Simulation summary

MACE-MPA-0 (machine-learned potential) gives tetragonal TiRuNiAl (space group P4mm, #99) a mean atomic volume of 13.5 Å3/atom.

r²SCAN+U gives K2BeVF6 (space group Fm-3m) a mean atomic volume of 11.7 Å3/atom.

r2SCAN gives orthorhombic Y₃Ge₅ a mean atomic volume of 21.5 Å3/atom.

PBE predicts that 2H-SiC (space group P63mc) (+1.5% biaxial strain in the (10-10) plane) has a mean atomic volume of 10.8 Å3/atom. As measured, unstrained SiC (P63mc) has a volume of 10.34 Å³/atom (diffraction).

PBEsol predicts that tetragonal VWN (space group P4/nmm, #129) has a mean atomic volume of 10.9 Å3/atom.

r²SCAN+rVV10 predicts that tetragonal Li₂CN₂ (space group I4/mmm, #139) has a mean atomic volume of 11.5 Å3/atom. Measurements on it find a volume of 11.78 Å³/atom (diffraction).

r2SCAN gives cubic TiPtZn₂ (space group F4̄3m, #216) a mean atomic volume of 14.5 Å3/atom.

PET-OMAD-S (machine-learned potential) gives tetragonal TiRuNiSi₂ (space group I4̄m2, #119) a mean atomic volume of 13.7 Å3/atom.

r²SCAN+rVV10 predicts that monoclinic TlAl₃Te₅ (space group P2₁, #4) has a mean atomic volume of 33.4 Å3/atom.

r²SCAN+rVV10 predicts that tetragonal Bi₂PdO₄ (space group I4mm, #107) has a mean atomic volume of 15.6 Å3/atom. As measured, Bi2PdO4 (I4cm) has a volume of 15.69 Å³/atom (diffraction).

r2SCAN gives double perovskite Ca₂AlTaO₆ a mean atomic volume of 11.1 Å3/atom.

PW91 predicts that B1 MgO (P = 6 GPa) has a mean atomic volume of 9.4 Å3/atom. When MgO (Fm-3m) at ambient pressure is measured, the volume is 9.34 Å³/atom (300 K, diffraction).